r²SCAN run on Mn₂Pd₃Cu (Pmmm) finished: minimum Mn–Pd interatomic distance = 2.66 angstrom, minimum Pd–Cu interatomic distance = 2.66 angstrom
r²SCAN run on TaNb3 (Fm-3m) finished: cell volume per atom = 18.0 A^3/atom
r2SCAN+rVV10 run on gold(II) sulfate (Pbca) finished: distance to the convex hull = 0.0 meV per atom, atomisation energy per atom = 3.99 eV/atom, volumetric mass density = 5.63 g/cm^3, E_form (SOC) = -0.948 eV/atom
r2SCAN+rVV10 run on Pm-3m BaZrO3(110) on Pnma GeS(001) finished: ideal work of separation = 0.57 J/m^2, shortest nearest-neighbour distance across the interface = 1.90 angstrom, interface dipole (ID) = -0.95 eV
r2SCAN+rVV10 run on InGeSe (R-3m), self-trapped hole (remark: no self-trapped carrier was found) finished: self-trapping energy E_ST = 0.00 eV
r²SCAN run on PrPaO4 (Pbcm) finished: volumetric mass density = 8.04 g/cm^3, formation energy with respect to competing phases = 195 meV per atom
PBEsol run on Cu₂Ga (R3m) finished: computed E_gap = 0.00 eV
r2SCAN+rVV10 run on ordered ZrI₁.₅Cl₁.₅ (Amm2) finished: electron band mass = 2.10 m_0
WC run on BaSr₂Cu (R3m), Hf-for-Sr substitution (site 1 of 2), site fraction 1/14 (remark: doubtful: it includes the strain energy of another functional's geometry) finished: energy of substitution = 0.85 eV
r2SCAN+D3(BJ)-ATM run on Al₂Se₅ (I4/m), biaxial ε_∥ = -0.5%, (001) plane finished: cell volume per atom = 24.2 A^3/atom
r2SCAN+rVV10 run on discandium trisulfide (P-3m1), 600 K finished: phonon thermal conductivity = 3.3 W/(m K), isotopically pure κ_ph = 3.4 W/(m K), lattice thermal conductivity at a grain size of 100 nm = 2.6 W/(m K), lattice thermal diffusivity = 1.8 mm²/s, volumetric specific heat at constant volume = 1.87 MJ/(m³ K), C_v-weighted anharmonic phonon linewidth as % of frequency = 3.5
r²SCAN run on Ti₃VN₄ (Cmmm) finished: average Bader charge of Ti = 1.87 e, average Bader charge of V = 1.58 e, average Bader charge of N = -1.80 e
LDA run on CdPb₄Se₅ (I4/mmm), biaxial ε_∥ = +1%, (110) plane finished: computed E_gap = 0.28 eV
r2SCAN+rVV10 run on Pm-3m CsPbCl3(110) on Pnma CsPbBr3(010) finished: ideal work of separation = 0.300 J/m^2, shortest nearest-neighbour distance across the interface = 2.82 angstrom, interface dipole (ID) = -0.267 eV
r²SCAN run on K3TmSb2O6 (P-3m1) (remark: 4f levels left out) finished: distance to the convex hull = 0.0 meV per atom, volumetric mass density = 4.72 g/cm^3, E_form (SOC) = -2.198 eV/atom
HSE06 run on rutile tin(IV) oxide, Nb-for-Sn substitution paired with the Sn vacancy (remark: the host may rearrange around Nb_Sn–v_Sn(0); Nb_Sn–v_Sn can rearrange into a lower defect; the host may rearrange around v_Sn(-1); v_Sn can rearrange into a lower defect) finished: binding energy E_b ((Nb_Sn-V_Sn) (q = 0) from Nb_Sn (q = +1) + V_Sn (q = -1), positive means attraction) = 2.25 eV
r²SCAN run on Nb₅Si₃B(0001) (P6₃/mcm), top layer a half-occupied layer of Nb₂B, then Nb₃Si₃ finished: surface energy σ = 2.43 J/m^2
PET-OMAD-S (machine-learned potential) run on TlPbGeO₃F (P-6m2) finished: cell volume per atom = 19.5 A^3/atom
r²SCAN run on ordered Sn₀.₅Ge₀.₅Pb₂ (Cm) finished: lattice parameter along the a axis = 15.71 angstrom, b = 4.690 angstrom, lattice parameter c = 6.730 angstrom, volumetric mass density = 7.563 g/cm^3, mean nearest-neighbour distance = 2.785 angstrom, interaxial angle β in the conventional cell = 115.4 degrees
r2SCAN+rVV10 run on scheelite-type strontium tungsten oxide finished: formation enthalpy = -2.92 eV/atom; vs experimental value: formation enthalpy = -1639 kJ/mol (298 K, Barin's thermochemical tables)
r2SCAN+rVV10 run on Ag₃BiTe₃ (R-3) finished: m_e* in the ab plane = 0.23 m_0, electron effective mass along the c axis = 0.31 m_0
HSE06 run on double perovskite Ba2MgWO6 (Fm-3m) finished: computed E_gap = 4.42 eV
r²SCAN run on CaReO₄Cl·2H₂O(1 3 0) (Cmcm), top layer O (out of ReO₄), then ClH₂, ReO₃ (out of ReO₄) and Ca finished: change in distance of the outermost O atoms from the slab midplane on relaxation = 0.07 angstrom
r2SCAN+rVV10 run on K₄ZnAs₂ (R-3m) finished: energy separation ΔE to the next valence band = 0.00 eV
r²SCAN run on Sc₃Zr₃TaN₈ (R-3m) finished: interband part of Im ε(ω) at a photon energy of 3 eV = 7.1, interband part of Im ε(ω) at a photon energy of 5 eV = 4.5
HSE06 run on AgCN₄H₄ (P-1) finished: computed smallest valence-to-conduction band separation at the same k-point = 4.42 eV, computed E_gap with SO coupling = 4.08 eV
r²SCAN run on V₃As₂ (P4/m) finished: d ln M/d ln V = 2.71, hydrostatic bulk modulus = 105 GPa
r2SCAN shifted to the HSE06 gap run on BaSm2O4 (Pnma) finished: a-axis refractive index at 589 nm = 2.00, refractive index along the b axis at 589 nm = 2.03, refractive index along the c axis at 589 nm = 2.01
PBEsol run on Ag₆Pd₂Sn₃Sb (Pmm2) finished: volumetric mass density = 8.734 g/cm^3, mean nearest-neighbour distance = 2.775 angstrom, lattice parameter along the a axis = 4.621 angstrom, b = 5.603 angstrom, lattice parameter c = 9.824 angstrom, mean bond length between the Ag site and its 10 nearest neighbours = 2.822 angstrom
r2SCAN+rVV10 with HSE06 band edges run on kermesite (antimony oxysulfide), S-on-O antisite defect, on the 2i (0.07, 0.91, 0.07) site (remark: further charges may be stable) finished: (+4/+2) thermodynamic transition level above the valence band edge = 0.64 eV, (+4/+2) thermodynamic transition level below the conduction band edge = 1.32 eV, (+2/0) thermodynamic transition level above the valence band edge = 0.94 eV, (+2/0) thermodynamic transition level below the conduction band edge = 1.01 eV
r2SCAN with spin–orbit coupling run on ordered Mg₀.₇₅Cd₀.₂₅Te (P-4m2), electrons finished: (S²σ/τ)_max at T = 600 K subject to abs(S) ≥ 100 μV/K = 4.6 ×10¹⁰ W/(m K² s)
r²SCAN run on YSc₂HfAs₄ (P2/m) finished: modulus of rigidity = 66.9 GPa, E-modulus = 164 GPa, negative ratio of transverse to axial strain = 0.22, volumetric mass density = 6.44 g/cm^3, hydrostatic bulk modulus = 98.1 GPa, universal anisotropy index A^U = 0.46